{"compound": "TiS (titanium(II) sulfide)", "space_group": "I41md, No. 109", "method": "GGA-PBEsol", "mean atomic volume [Å^3/atom]": 14.3, "experimental value": "TiS (R-3m): volume 14.86 Å³/atom (diffraction)"}
{"compound": "BaMg2S3", "space_group": "Immm, No. 71", "method": "r²SCAN", "average LO phonon energy [meV]": 35}
{"compound": "scheelite-type LuVO4", "space_group": "I41/a", "method": "rev-vdW-DF2", "mean atomic volume [Å^3/atom]": 11.4, "experimental value": "LuVO4 (I41/amd): volume 12.80 Å³/atom (298 K, diffraction)"}
{"compound": "K2ThF6", "space_group": "P-62m, No. 189", "method": "r²SCAN", "distance to the convex hull [meV atom⁻¹]": 0.0, "atomisation energy per atom [eV/atom]": 5.33, "ρ [g/cm3]": 4.95, "heat of formation with spin-orbit effects included [eV/atom]": -3.894, "experimental value": "density 4910 kg/m³, or 4.91 g/cm³ (hexagonal)"}
{"compound": "K3Sb", "space_group": "P63/mmc", "method": "r2SCAN+rVV10", "splitting of the top two valence bands [eV]": 0.00}
{"compound": "HfZrO4 (HZO)", "space_group": "Pc, No. 7", "system": "vacancy on the oxygen sublattice next to tungsten substituting for hafnium, ordered alloy phase", "method": "HSE", "metastable acceptor ionization energy (0/1−) [eV]": 4.62, "metastable (0/1−) level's depth below the conduction band minimum [eV]": 0.96, "metastable (1−/2−) level relative to the valence band maximum [eV]": 4.49, "metastable (1−/2−) level's depth below the conduction band minimum [eV]": 1.09}
{"compound": "LaZn3As3", "space_group": "R-3, No. 148", "method": "r²SCAN", "m_e* (DOS) [mₑ]": 2.5, "effective conduction band density of states (300 K) [per cm³]": 9.6e+19, "energy of the next conduction band above the lowest one [eV]": 0.22, "m_h* [mₑ]": 0.44, "m*_DOS,h [mₑ]": 0.80, "valence band effective density of states N_v at 300 K [per cm³]": 1.8e+19}
{"compound": "Y2C(0001) (R-3m)/Cu2O(111) (Pn-3m)", "method": "r2SCAN+rVV10", "remark": "this method failed a lab check: work of separation", "ideal work of separation (W_sep) [J/m^2]": 4.60}
{"compound": "Cs2RuTe3O12", "space_group": "R-3m", "method": "r²SCAN", "AFM ordering temperature (T_N) [K]": 46, "molecular-field ordering temperature [K]": 66, "T_CW [K]": -75, "energy span of the magnon dispersion [meV]": 18, "fastest spin-wave speed [km s⁻¹]": 16, "lowest magnon propagation speed [km s⁻¹]": 7.4}
{"compound": "La2Pt4ZnGe3", "space_group": "P-4m2, No. 115", "method": "r²SCAN", "colour parameter L*": 73, "CIE a*": 2, "CIELAB b*": 3, "chroma C*": 4}
{"compound": "NaSr3OsO6", "space_group": "R-3c", "method": "r²SCAN", "electron effective mass m* [mₑ]": 5.20}
{"compound": "Fe4CoAl2", "space_group": "R-3m", "system": "at 2 GPa", "method": "GGA-PBEsol", "near-Fermi-level density of states (DOS, window half-width ≈ 0.2 eV) [states/eV per atom]": 0.867, "spin polarization ratio near the Fermi energy [%]": 19.65, "highest spin magnetic moment among all atomic sites [Bohr magnetons]": 2.033}
{"compound": "MgHfPtZn", "space_group": "F-43m, No. 216", "method": "GGA-PBEsol", "formation energy from the elements [eV/atom]": -0.63}
{"compound": "Ca3Ni7B2", "space_group": "R-3m", "method": "r²SCAN", "Ca 3d partial density of states at the Fermi level per eV per Ca atom": 0.13, "Ni 3d partial density of states at the Fermi level per eV per Ni atom": 0.17, "B 2p partial density of states at the Fermi level per eV per B atom": 0.18}
{"compound": "Ba4La4SbAs3", "space_group": "Amm2, No. 38", "method": "GGA-PBEsol", "remark": "doubtful: it relaxed to a cell whose proportions differ from the given one's by over 8%", "formation energy from the elements [eV/atom]": -0.94}
{"compound": "amorphous As20Se30Si9Te41", "method": "r2SCAN+rVV10", "remark": "a learned potential made the glass", "mass density [g/cm3]": 4.756, "Young's modulus E [GPa]": 16.824, "average coordination number Z": 2.440, "bond length averaged over all bonds [angstrom]": 2.536, "formation energy per atom [eV/atom]": -0.043}
{"compound": "Cs2Cd2BrCl5", "space_group": "Cm, No. 8", "system": "in the unit cell of Cs2Pb2BrCl5", "method": "r²SCAN", "average nearest-neighbour interatomic distance [angstrom]": 2.874, "mean Cd-site bond distance (CN = 6) [angstrom]": 2.809}
{"compound": "Sr2MgBi2", "space_group": "Cmc21, No. 36", "system": "conduction electrons", "method": "HSE06 with spin–orbit coupling", "highest power factor normalised by the relaxation time at 300 K [×10¹⁰ W/(m K² s)]": 3.6, "highest power factor normalised by the relaxation time at 600 K [×10¹⁰ W/(m K² s)]": 10, "highest power factor normalised by the relaxation time at 900 K [×10¹⁰ W/(m K² s)]": 18}
{"compound": "Sc2Pd9Sn", "space_group": "P4/mmm, No. 123", "method": "r²SCAN", "Sn 5p orbital occupancy per atom": 2.4, "barycentre of the filled part of the Sn 5p band referenced to the Fermi energy [eV]": -4.28}
{"compound": "LaWBO6", "space_group": "P21, No. 4", "method": "r2SCAN+rVV10", "formation energy from the elements [eV/atom]": -2.94}
{"compound": "Ta3Ru", "space_group": "Immm, No. 71", "method": "PET-MAD-S 1.6 (machine-learned potential)", "mean atomic volume [Å^3/atom]": 16.7}
{"compound": "Ga2Al3PAs4(11-20) slab", "space_group": "R3m, No. 160", "system": "slab thickness = 8.0 Å", "method": "SCAN+rVV10", "VBM depth below vacuum [eV]": 5.53}
{"compound": "wurtzite gallium(III) nitride", "system": "tin substituting for gallium next to boron substituting for gallium", "method": "HSE", "total magnetization for charge state q = +1 [Bohr magnetons]": 0}
{"compound": "Si4C3Ge", "space_group": "Pmm2, No. 25", "system": "at a pressure of 12 GPa", "method": "SevenNet-0 (machine-learned potential)", "lowest zone-centre optic mode frequency (negative when imaginary) [cm-1]": 102.1}
{"compound": "PaHTeS", "space_group": "R3m, No. 160", "method": "HSE", "calculated band-gap energy [eV]": 1.65}
{"compound": "CaAlSnH", "space_group": "P3m1", "method": "r²SCAN", "electron effective mass in the ab plane [mₑ]": 0.20, "electron effective mass along [001] [mₑ]": 1.4}
{"compound": "ZnBeSe2", "space_group": "Pna21, No. 33", "system": "conduction electrons", "method": "HSE06 with spin–orbit coupling", "thermoelectric power (TEP) at 600 K with doping of 1e+18 per cubic centimetre [μV K⁻¹]": -471, "thermoelectric power (TEP) at 600 K with doping of 1e+19 per cubic centimetre [μV K⁻¹]": -296, "thermoelectric power (TEP) at 600 K with doping of 1e+20 per cubic centimetre [μV K⁻¹]": -196, "thermoelectric power (TEP) at 600 K with doping of 1e+21 per cubic centimetre [μV K⁻¹]": -95}
{"compound": "Ni2VSn", "space_group": "C2/m, No. 12", "method": "r²SCAN", "Ni 3d partial density of states at the Fermi level per eV per Ni atom": 0.40, "V 3d partial density of states at the Fermi level per eV per V atom": 1.29, "Sn 5s partial density of states at the Fermi level per eV per Sn atom": 0.033, "Sn 5p partial density of states at the Fermi level per eV per Sn atom": 0.16}
{"compound": "CrFeIr6", "space_group": "P4/mmm, No. 123", "method": "r2SCAN with spin–orbit coupling", "chromium orbital moment m_orb for S ∥ c [Bohr magnetons]": 0.060, "iron orbital moment m_orb for S ∥ c [Bohr magnetons]": 0.092, "m_L(Cr) with spins along the a direction [Bohr magnetons]": 0.034, "m_L(Fe) with spins along the a direction [Bohr magnetons]": 0.098}
{"compound": "perite (PbBiO2Cl)", "method": "r²SCAN", "splitting of the top two valence bands [eV]": 0.00}
{"compound": "Zn4TeSe3", "space_group": "R3m, No. 160", "method": "r2SCAN and r2SCAN+rVV10", "remark": "signs depend on the cell's orientation", "electronic EO coefficient r33^el [pm/V]": -3.07, "electronic EO coefficient r22^el [pm/V]": -1.96, "electronic EO coefficient r13^el [pm/V]": 1.27, "electronic EO coefficient r51^el [pm/V]": 1.27}
{"compound": "MgHgZn2Te4", "space_group": "P3m1", "method": "TASK", "electron effective mass m* [mₑ]": 0.14}